Compound, Space group, System, expt., Theory, Result
RbGe2VCl8, P-1, -, -, r2SCAN+U+rVV10, total magnetic moment per atom 0.2 μ_B/atom
Sr2Zn7, R-3m, -, -, r2SCAN meta-GGA, elastic modulus c11 83.8 GPa; elastic modulus c12 39.4 GPa; elastic modulus c13 36.8 GPa; elastic modulus c33 104 GPa; elastic modulus c44 34.0 GPa; elastic modulus c14 -1.6 GPa
2H-SnS2, -, -, "band gap 2.25 eV (2H polytype, hexagonal layered, single crystal, 300 K, FTIR optical absorption)", DFT-LDA, calculated E_g 1.0 eV
YZnPO, R-3m, holes, -, HSE06 + SOC, Seebeck coefficient S at T = 300 K and doping concentration 1e+18 cm⁻³ 509 uV/K; Seebeck coefficient S at T = 300 K and doping concentration 1e+19 cm⁻³ 317 uV/K; Seebeck coefficient S at T = 300 K and doping concentration 1e+20 cm⁻³ 147 uV/K; Seebeck coefficient S at T = 300 K and doping concentration 1e+21 cm⁻³ 22 uV/K
HgZnF5, C2/c, -, -, HSE06 hybrid DFT, calculated energy gap including spin-orbit interaction 0.00 eV
Sc2(SO4)3, R-3c, holes, -, HSE06 + SOC, max. power factor/τ (T = 300 K) 4.7 ×10¹⁰ W/(m K² s); max. power factor/τ (T = 600 K) 7.4 ×10¹⁰ W/(m K² s); max. power factor/τ (T = 900 K) 8.7 ×10¹⁰ W/(m K² s)
Mg3Rh4B2, P2/m, -, -, r2SCAN meta-GGA, elastic modulus c44 62.3 GPa; elastic modulus c55 83.6 GPa; elastic modulus c66 61.6 GPa; elastic modulus c15 19.5 GPa; elastic modulus c25 -2.6 GPa; elastic modulus c35 5.1 GPa
Y3In2Al, P4/mmm, -, -, DFT (PBEsol), enthalpy of formation -0.5 eV atom⁻¹
SrCrF5, P2_1/c, -, -, r2SCAN+U shifted to the HSE06 gap, static refractive index n(0) 1.46; ion-clamped dielectric constant 2.14; 589 nm refractive index 1.47; birefringence in the long-wavelength limit 0.023; birefringence Δn at 589 nm 0.024; Abbe coefficient 73
ordered Cs0.25K0.75H, I4/mmm, at 4.5 GPa, -, DFT (PBEsol), "lowest Γ-point phonon frequency excluding acoustic modes (imaginary reported as negative) 18.24 1/cm; mean clamped-ion dielectric constant 3.273; n_avg (long-wavelength limit, mean over directions) 1.809; optical birefringence (extraordinary minus ordinary) -0.008"
PoO(SeO3), Ima2, -, -, r2SCAN meta-GGA, ⟨q_Bader⟩(Po) 2.54 e; ⟨q_Bader⟩(Se) 2.10 e; ⟨q_Bader⟩(O) -1.16 e
Rb3TmY2O6, C2/m, -, -, r2SCAN meta-GGA, ⟨q_Bader⟩(Rb) 0.81 e; ⟨q_Bader⟩(Tm) 2.14 e; ⟨q_Bader⟩(Y) 2.17 e; ⟨q_Bader⟩(O) -1.48 e